Simulation summary

yttrium iron carbide Y2FeC4 (Ibam) by r2SCAN => volume at 300 K 13.02 Å³/atom, density at 300 K 5.13 g/cm³, static bulk modulus 147 GPa, bulk modulus at 0 K 143 GPa, bulk modulus at 300 K 140 GPa, heat capacity at constant pressure at 300 K 126.7 J/(mol K)
yttrium nickel silicide YNiSi3 (Cmmm) by r2SCAN => volume at 300 K 16.42 Å³/atom, density at 300 K 4.69 g/cm³, static bulk modulus 126 GPa, bulk modulus at 0 K 123 GPa, bulk modulus at 300 K 121 GPa, heat capacity at constant pressure at 300 K 111.5 J/(mol K) [experimental value: YNiSi3 (Amm2): volume = 16.59 Å³/atom (diffraction)]
gallium aluminum phosphide Ga7AlP8 (F-43m) by r2SCAN => volume at 300 K 20.45 Å³/atom, density at 300 K 3.87 g/cm³, static bulk modulus 88 GPa, bulk modulus at 0 K 87 GPa, bulk modulus at 300 K 86 GPa, heat capacity at constant pressure at 300 K 346 J/(mol K)
barium strontium oxide BaSr2O3 (P-3m1) by r2SCAN => volume at 300 K 18.74 Å³/atom, density at 300 K 5.32 g/cm³, static bulk modulus 86 GPa, bulk modulus at 0 K 84 GPa, bulk modulus at 300 K 82 GPa, heat capacity at constant pressure at 300 K 139.8 J/(mol K)
intermetallic IrAl3 (P6_3/mmc) by r2SCAN => volume at 300 K 15.44 Å³/atom, density at 300 K 7.34 g/cm³, static bulk modulus 165 GPa, bulk modulus at 0 K 162 GPa, bulk modulus at 300 K 159 GPa, heat capacity at constant pressure at 300 K 89.2 J/(mol K)
wurtzite-derived Zn2PN3 by r2SCAN => volume at 300 K 10.55 Å³/atom, density at 300 K 5.35 g/cm³, static bulk modulus 195 GPa, bulk modulus at 0 K 190 GPa, bulk modulus at 300 K 188 GPa, heat capacity at constant pressure at 300 K 100.8 J/(mol K)
manganese germanide Mn5Ge3 (P6_3/mcm) by r2SCAN => volume at 300 K 14.27 Å³/atom, density at 300 K 7.17 g/cm³, static bulk modulus 100 GPa, bulk modulus at 0 K 95 GPa, bulk modulus at 300 K 87 GPa, heat capacity at constant pressure at 300 K 194.4 J/(mol K)
Al4SiC4 (P63mc) by r2SCAN => volume at 300 K 11.32 Å³/atom, density at 300 K 3.00 g/cm³, static bulk modulus 180 GPa, bulk modulus at 0 K 175 GPa, bulk modulus at 300 K 174 GPa, heat capacity at constant pressure at 300 K 144.9 J/(mol K) [experimental value: volume = 11.20 Å³/atom (298 K, diffraction), density = 3.03 g/cm³ (hexagonal), bulk modulus = 182 GPa (powder, 295 K, energy-dispersive synchrotron X-ray diffraction to 6 GPa)]